{"formula": "Mo", "sg": "Im-3m", "case": "at 7.5 GPa", "xc": "PET-OMAD-S (machine-learned potential)", "mean atomic volume [Å^3/atom]": 14.9, "observed": "Mo (Im-3m) at ambient pressure: volume = 15.57 Å³/atom (diffraction)"}